Calculated properties

Task: estimate the r²SCAN+rVV10 result for ordered GaSb0.75As0.25 (space group P-43m, cubic).
Answer: C_V,m at 50 K 17.0 J/(mol K), C_V,m at 100 K 33.0 J/(mol K), C_V,m at 200 K 44.2 J/(mol K), C_V,m at 298 K 47.2 J/(mol K), C_V,m at 600 K 49.2 J/(mol K) and C_V,m at 1000 K 49.6 J/(mol K)

Q: What does DFT-r2SCAN give for Ba2CuSi2O7 (space group P-42_1m, tetragonal)?
A: The C_V,m at 50 K is 50 J/(mol K), the C_V,m at 100 K is 109 J/(mol K), the C_V,m at 200 K is 178 J/(mol K), the C_V,m at 298 K is 217 J/(mol K), the C_V,m at 600 K is 269 J/(mol K) and the C_V,m at 1000 K is 287 J/(mol K).

Q: What does DFT-r2SCAN give for Li6Ir2Ga (space group R-3m, rhombohedral)?
A: The distance to the convex hull is 41 meV/atom, the cohesive energy per atom is 3.20 eV atom⁻¹, the electronic DOS g(E_F) is 0.33 per eV per atom, the bare Sommerfeld coefficient is 7.02 mJ/(mol K²), the density is 6.80 g/cc and the SOC-corrected formation energy is -0.241 eV atom⁻¹.

Q: What does DFT-r2SCAN give for Ta3Cr8Ga (space group P3m1)?
A: The distance to the convex hull is 193 meV/atom, the cohesive energy per atom is 4.44 eV atom⁻¹, the electronic DOS g(E_F) is 0.51 per eV per atom, the bare Sommerfeld coefficient is 14.4 mJ/(mol K²), the density is 10.64 g/cc and the SOC-corrected formation energy is 0.112 eV atom⁻¹.

Task: estimate the PBEsol+DMFT result for W2NbVTe8 (space group Imm2, orthorhombic).
Answer: Sommerfeld coefficient 39.95 mJ/(mol K²)

Q: What does PET-OMAD-S (machine-learned potential) give for MgSO4 (space group Cmcm) (at 5 GPa)?
A: The lowest q = 0 optical phonon frequency ν_opt (minus sign if imaginary) is 152.9 cm^-1, the linear CTE α_avg (300 K) is 9.651 ppm/°C, the mean Gruneisen parameter ⟨γ⟩ (300 K) is 1.049, the C_P(T = 300 K) is 95.04 J/(mol K) and the entropy at 298.15 K is 83.70 J/(mol K).
In experiments on MgSO4 (Cmcm) at ambient pressure, the linear thermal expansion coefficient is 12.5 10⁻⁶/K (300 K, neutron powder diffraction). In experiments on MgSO4 (orthorhombic) at ambient pressure, the standard entropy is 91.6 J/(mol K) (298 K). In experiments on MgSO4 (phase not stated) at ambient pressure, the heat capacity is 96.5 J/(mol K) (298 K).

Task: estimate the PBEsol+DMFT result for NbRu4Al3 (space group Cmmm) (-1.6% biaxial strain in the (100) plane).
Answer: Sommerfeld coefficient 7.976 mJ/(mol K²)

Task: estimate the DFT-r2SCAN result for CaNi2Zn9 (space group P6/mmm).
Answer: distance to the convex hull 129 meV/atom, cohesive energy per atom 2.19 eV atom⁻¹, electronic DOS g(E_F) 0.40 per eV per atom, bare Sommerfeld coefficient 11.3 mJ/(mol K²) and density 6.86 g/cc